Simulation summary

HfTa$_2$V$_6$ [P$\bar{3}$m1] | PBE | formation energy from the elements -0.1 eV atom⁻¹
NaSi$_2$BO$_6$ [C2] | r²SCAN | formation energy from the elements -2.8 eV atom⁻¹
Cs2InBSe6 [P1] | r2SCAN+rVV10 | formation energy from the elements -0.8 eV atom⁻¹
Pb2GaOsO6 [C2/m] | r²SCAN | formation energy from the elements -1.4 eV atom⁻¹
defect chalcopyrite HgAl$_2$S$_4$ | r2SCAN+rVV10 | formation energy from the elements -1.0 eV atom⁻¹
SrBiO2Br [Cmcm] | r2SCAN+rVV10 | formation energy from the elements -2.2 eV atom⁻¹
Zr$_2$VCr$_2$Al [Cmcm] | r²SCAN | formation energy from the elements -0.1 eV atom⁻¹
LuFeO$_3$ [R3c] | r2SCAN+U | formation energy from the elements -2.8 eV atom⁻¹
CuMn$_7$O$_{12}$ [P1] | r²SCAN | formation energy from the elements -1.9 eV atom⁻¹
PbF$_3$ [R$\bar{3}$] | PBEsol | formation energy from the elements -2.1 eV atom⁻¹
SrPdBi [Pnma] | r²SCAN | formation energy from the elements -0.8 eV atom⁻¹
In2GaSbAs2 [P3m1] | LDA (remark: doubtful: it includes the strain energy of another functional's geometry) | formation energy from the elements -0.2 eV atom⁻¹
Mo$_2$AlC MAX phase [P6$_3$/mmc] | r²SCAN | formation energy from the elements -0.2 eV atom⁻¹
Ca$_3$Zn$_4$Si$_2$ [Imm2] | r²SCAN | formation energy from the elements -0.4 eV atom⁻¹
YCu [Pm-3m] | revPBE | formation energy from the elements -0.2 eV atom⁻¹ [experimental value: formation enthalpy -39 kJ/mol]
FeTlAs [P4/nmm] | r2SCAN+rVV10 | formation energy from the elements -0.1 eV atom⁻¹